Crystal  Symmetry  Case  Functional  Remark  Result  observed
La2Pt4AlGe3  P-4m2  -  r2SCAN  -  shortest Pt–Ge distance 2.49 angstrom; shortest Pt–Al distance 2.54 angstrom; shortest La–Ge distance 3.33 angstrom  -
Na$_3$ScBr$_6$  P$\bar{3}$1c  -  r2SCAN+rVV10  -  number of electrons in occupied 3d states per Sc atom 1.5; number of electrons in occupied 4p states per Br atom 5.6; band center ε_4p − E$_{VBM}$ of occupied Br states -1.10 eV  -
MgK$_2$ZnF$_6$  Fm$\bar{3}$m  -  RPA@r2SCAN  -  ΔH$_f$ -3.19 eV per atom  -
rock salt terbium arsenide  -  p-type conduction  r2SCAN with spin–orbit coupling  The undoped crystal's own electrons and holes change the coefficient by 10 μV/K or more up to 10²⁰ per cm³ at 300 K, up to 10²¹ at 600 K and up to 10²¹ at 900 K, and the second set's often at heavier doping and lower temperature too. Those values, of which some even have their sign reversed, hang on the overlap, and on giving electrons and holes the same relaxation time. r2SCAN can close a real gap. In the DFT code and without spin-orbit coupling, HSE06 gives these bands no gap  (S²σ/τ)_max at room temperature 1.0 ×10¹⁰ W/(m K² s); (S²σ/τ)_max at T = 600 K 4.0 ×10¹⁰ W/(m K² s); (S²σ/τ)_max at T = 900 K 8.3 ×10¹⁰ W/(m K² s)  -
Dy$_5$Tl$_3$  P6$_3$/mcm  -  r2SCAN  -  M$_{tot}$ (excl. 4f) 0.00 μB per formula unit  -
C$_{11}$H$_{10}$Cl$_2$CuIN$_2$S$_2$  P$\bar{1}$  (010) surface plane, H-terminated, with S, C and CHS beneath  r2SCAN+rVV10  -  E$_{surf}$ 0.10 J m⁻²  -
Fe$_4$NiIr  P2$_1$/m  -  r2SCAN  -  ω$_p$ 3.80 eV; root mean square (RMS) electron velocity on the Fermi surface 3.20 ×10⁵ m/s; interconnect figure of merit ρλ 14.3 ×10⁻¹⁶ Ω m²; minimum plasma frequency 3.46 eV; largest principal plasma frequency 4.18 eV; resistivity–mean free path product along the best axis 11.9 ×10⁻¹⁶ Ω m²  -
CuV$_6$O$_{15}$  P1  -  r2SCAN+U  -  second-order elastic constant C$_{45}$ -3.3 GPa; second-order elastic constant C$_{46}$ 4.5 GPa; second-order elastic constant C$_{56}$ -4.5 GPa  -
Nb$_2$Ge  I4/mmm  -  r2SCAN  -  shortest Nb–Ge distance 2.65 angstrom; shortest Nb–Nb distance 2.68 angstrom  -
CeS2  Fm-3m  -  PET-OMat-S (machine-learned potential)  -  volume 23.5 Å3/atom  CeS2 (Pnma): volume = 22.42 Å³/atom (diffraction)
PtCu3  Cmmm  -  HSE06  -  D(E) averaged from about 0.2 eV below to about 0.2 eV above E$_F$ 0.229 states/eV per atom; ⟨v$_F$⟩ 9.412 10⁵ m/s  -
CrPt9In2  P4/mmm  -  r2SCAN  -  D$_{calc}$ 17.9 g/cm^3  -
Pd$_5$Cu$_4$Ag  P4/mmm  -  r2SCAN  -  volume 13.8 Å3/atom  -
ZrPt9Ga2  P4/mmm  -  r2SCAN  -  calculated VBM–CBM gap 0.00 eV  -
HfVGe  P4/nmm  -  PBEsol  -  volume 16.1 Å3/atom  -
Ti$_2$W$_3$N$_5$  C2  -  r2SCAN  -  ΔH$_f$ -1.05 eV per atom  -
La3AuN  P4/mbm  -  r2SCAN+rVV10  -  R at λ = 450 nm 43 %; R at λ = 550 nm 51 %; R at λ = 633 nm 54 %; R at λ = 650 nm 54 %  -
Ga$_{11}$O$_{15}$N  P1  -  r2SCAN shifted to the HSE06 gap  -  photon energy at which the direct absorption coefficient reaches 1 μm⁻¹ 3.90 eV; calculated onset energy in excess of the band gap E$_g$ 0.41 eV; photon energy at which the direct absorption coefficient reaches 10 μm⁻¹ 5.38 eV; α at 589 nm (direct transitions only) 0.00 per μm; ideal PCE at 0.5 μm absorber thickness (direct transitions only) 0.5 %  -
BiAlAsO$_6$  P$\bar{3}$1c  -  r2SCAN  -  ω$_p$ 2.72 eV; root mean square (RMS) electron velocity on the Fermi surface 3.75 ×10⁵ m/s; interconnect figure of merit ρλ 26.7 ×10⁻¹⁶ Ω m²; minimum plasma frequency 2.45 eV; largest principal plasma frequency 3.18 eV; resistivity–mean free path product along the best axis 20.8 ×10⁻¹⁶ Ω m²  -
Ge(SO$_3$)$_2$  P2$_1$/c  fluorine dopant on an oxygen site, on the 4e position, fractional coordinates 0.3, 0.72, 0.59  r2SCAN with HSE06 band edges  -  (0/+1) donor level above the valence band 2.39 eV; (0/+1) donor level below the conduction band 2.68 eV; (-1/0) acceptor level above the valence band 4.23 eV; (-1/0) acceptor level below the conduction band 0.84 eV  -
Ag(AsF$_6$)$_2$  P$\bar{1}$  -  r2SCAN+rVV10  -  heat capacity per unit mass at constant volume and 298 K 0.599 J/(g K)  -
Ca$_3$Fe$_2$N$_4$  Imm2  -  r2SCAN  -  max. phonon frequency 869 1/cm; highest longitudinal-optic mode frequency at the Brillouin zone centre 850 1/cm; average phonon wavenumber 332 1/cm; Debye temperature θ$_D$ from the average phonon frequency 637 K; widest gap in the phonon density of states 90 1/cm; zero-point energy (ZPE) 61.7 meV per atom  -
cubic BN(110)/cubic C(110) heterojunction, lattice match 2  -  -  r2SCAN+rVV10 with dielectric-dependent hybrid r2SCAN band edges  this method missed its lab check  conduction band offset (BN relative to C) -0.77 eV  -
YZn$_2$Si$_2$  I4/mmm  -  r2SCAN  -  density of states at the Fermi level 0.32 per eV per atom  -